First-principles data

monoclinic TlCuF5 in No. 15 | HSE06 | sizes of the largest moments within atomic spheres (Cu): 0.83 μB
NiPd2 in Immm, (031) surface | r2SCAN | surface energy: 1.4 J/m2
film of ZrS2 (0001) on K2HgO2 (001) | r²SCAN+rVV10 | work of separation: 0.318 J/m² | shortest distance across: 3.19 Å | interface dipole: 2.21 eV
triclinic H2InCl5 in No. 1 | LDA (remark: doubtful) | hole mass (harmonic mean over directions): 2.696 m_e
tetragonal Mn2ZnIn in No. 123 | r2SCAN | states at the Fermi level per eV per atom of its element (Mn 3d): 0.45 | states at the Fermi level per eV per atom of its element (Zn 3d): 0.009 | states at the Fermi level per eV per atom of its element (In 5s): 0.051 | states at the Fermi level per eV per atom of its element (In 5p): 0.32
tetragonal Li3MgPd2H12 in No. 115 | r2SCAN | volume: 8 Å³/atom
monoclinic BaGaBi2 in No. 15 | r²SCAN+rVV10 | formation energy: -0.6 eV/atom
orthorhombic La2ZnGe3 in No. 69 | r2SCAN | formation energy: -0.8 eV/atom
cubic MgO in No. 221 | PBEsol | mean electron effective mass: 0.27 m_e
Bi2ZnTiO6 in Amm2 | HSE06 | calculated least direct gap: 4.11 eV | calculated band gap with spin-orbit coupling: 3.59 eV | calculated least direct gap with spin-orbit coupling: 3.82 eV
Pt2AuZn8 in Immm | r2SCAN | permittivity at 633 nm (ε1): -16 | permittivity at 633 nm (ε2): 15
triclinic C20H18I4N4O2 in No. 2 | r²SCAN+rVV10 | volume: 13 Å³/atom; vs measured: volume 13.80 Å³/atom (273 K, diffraction)
amorphous As32Se5S63 (at.%) | r²SCAN with HSE06's shift (remark: a learned potential made the glass) | refractive index at 1550 nm: 2.418
amorphous N31H26Si23C20 at 2.621 g/cm³ | r²SCAN with HSE06's shift (remark: a learned potential made the glass; this method failed a lab check: refractive index) | refractive index at 633 nm: 2.084
Ce6B2C3Br3 in P2/m | r2SCAN | formation energy: -1.0 eV/atom
triclinic Li6Ac2O5(O2) in No. 2 | r2SCAN | energy above hull: 40 meV/atom | cohesive energy: 4.81 eV/atom | density: 5.69 g/cm³ | formation energy with spin-orbit coupling: -2.382 eV/atom